First-principles data

Task: estimate the r²SCAN result for CaGeO3 perovskite (Pnma) (remark: without LO-TO splitting).
Answer: top zone-centre optical mode 793 1/cm

Q: What does PET-OMAD-S (machine-learned potential) give for rhombohedral intermetallic AlCu (R-3m, rhombohedral) (remark: without LO-TO splitting)?
A: The top zone-centre optical mode is 296 1/cm.

Task: estimate the r²SCAN+rVV10 result for triclinic LaTe2O5Cl (P-1, triclinic) (remark: without LO-TO splitting).
Answer: top zone-centre optical mode 786 1/cm

Q: What does GGA-PBEsol give for magnesium aluminate spinel (Fd-3m, cubic) (under 3 GPa) (remark: without LO-TO splitting)?
A: The top zone-centre optical mode is 759 1/cm.
Measurements on MgAl2O4 (cubic spinel, Fd-3m) at ambient pressure find a highest zone-centre phonon of 768 cm⁻¹ (single crystal, confocal Raman).

Q: What does Tersoff (force field) give for B3 zinc oxide (under biaxial strain of +2.4% in the (001) plane, other dimensions fixed) (remark: without LO-TO splitting)?
A: The top zone-centre optical mode is 651 1/cm.
Measurements on unstrained ZnO (P63mc) find a highest zone-centre phonon of 551.7 cm⁻¹ (single crystal, 10 K, inelastic neutron scattering).

Q: What does GGA-PBEsol give for monoclinic Sb2Se2S (P21/m, monoclinic) (remark: without LO-TO splitting)?
A: The top zone-centre optical mode is 303 1/cm.

Task: estimate the GGA-PBEsol result for ThCr2Si2-type BaCu2S2 (remark: without LO-TO splitting).
Answer: top zone-centre optical mode 302 1/cm

Task: estimate the GGA-PBE result for rhombohedral potassium bismuth oxide KBiO2 (R-3m, rhombohedral) (remark: without LO-TO splitting).
Answer: top zone-centre optical mode 383 1/cm